Q: What does r2SCAN+rVV10 give for tetragonal Ge$_{2}$Mn$_{4}$Pt$_{2}$Y in I4/mmm, #139?
A: The highest magnetic moment on any atom is 3.80 μB, the magnetization is 0.00 T, the absolute DOS spin polarization at E$_{F}$ is 0.0 % and the lowest energy among non-FM spin configurations, referenced to FM is -97 meV per magnetic atom.

Q: What does r2SCAN+rVV10 give for hexagonal Ba$_{2}$Br$_{3}$CaI$_{3}$ in P$\bar{6}$2m, #189?
A: The frequency of the lowest-lying optic mode at the zone centre is 58 cm^-1, the highest zone-centre phonon wavenumber with the longitudinal-optical (LO) correction is 165 cm^-1 and the average frequency of the IR-active modes is 86 cm^-1.

Q: What does DFT (PBEsol) give for Be2TeS in P-4m2?
A: The calculated E$_{gap}$ is 1.45 eV.

Q: What does DFT (PBEsol) give for AlB2-type B$_{2}$Sc?
A: The electronic density of states near the Fermi level (within about 0.4 eV) is 0.296 states/eV per atom, the isotropic shear modulus μ (Hill approximation) is 202.1 GPa, the E$_{VRH}$ is 453.9 GPa, the elastic stiffness c11 is 510.4 GPa, the elastic stiffness c12 is 52.22 GPa and the elastic stiffness c13 is 77.33 GPa.
In experiments on it, the Young's modulus is 480 GPa (experiment quoted from Levchenko et al.).

Task: estimate the DFT (PBEsol) result for hexagonal CNb in P$\bar{6}$m2, #187 (in the NbN lattice).
Answer: electrical resistivity at 300 K 37.2 uOhm cm
As measured, unstrained CNb (Fm-3m) has a resistivity of 35 μΩ cm (298 K).

Q: What does r2SCAN, averaged at 300 K give for monoclinic BaO$_{6}$Si$_{2}$Zn in C2/c, #15?
A: The average effective mass of holes is 3.48 mₑ.

Task: estimate the r2SCAN+rVV10 result for orthorhombic Li$_{2}$Sb in Cmcm, #63.
Answer: formation energy from the elements -0.56 eV per atom

Task: estimate the r2SCAN+U result for Ruddlesden–Popper La4Co3O10 in P21/c.
Answer: V/N 12.4 Å³ per atom

Task: estimate the DFT (PBE) result for Heusler PbPd$_{2}$Tm.
Answer: D$_{calc}$ 12.17 g/cc, energy relative to competing phases 24 meV/atom and total density of states (TDOS) at E$_{F}$ 0.47 per eV per atom

Q: What does r2SCAN meta-GGA give for orthorhombic Nb$_{2}$O$_{6}$Pd in Immm, #71?
A: The magnetization M is 0.00 μB/atom.

Q: What does DFT (PBEsol) give for the (1 0 0) face of tetragonal BiKZn in P4/nmm, #129 (4.7 Å thick layer)?
A: The work function φ is 2.90 eV.

Q: What does DFT (PBE) give for L12 Ga$_{3}$Sc ((111)-plane biaxial strain: -0.75%)?
A: The V/N is 17.4 Å³ per atom.
In the lab, unstrained Ga3Sc (Pm-3m) shows a volume of 17.17 Å³/atom (diffraction).

Q: What does r2SCAN meta-GGA give for monoclinic CaGeO$_{5}$Sn in C2/c, #15?
A: The electron band mass is 0.36 mₑ.

Task: estimate the r2SCAN meta-GGA result for tetragonal LiO$_{4}$TlZn$_{2}$ in I$\bar{4}$2m, #121.
Answer: calculated minimum direct energy gap 0.75 eV

Task: estimate the PET-OMat-S (machine-learned potential) result for hexagonal CoSe in P6$_{3}$/mmc, #194 (at a pressure of 2 GPa).
Answer: lowest ω$_{opt}$(Γ) (< 0 if imaginary) 90.40 cm^-1

Q: What does PBE0@PBE give for rutile GeO$_{2}$ ((100)-plane biaxial strain: +1.5%)?
A: The calculated E$_{gap}$ is 3.88 eV.
Measurements on unstrained GeO2 (rutile, P42/mnm) find a band gap of 4.68 eV.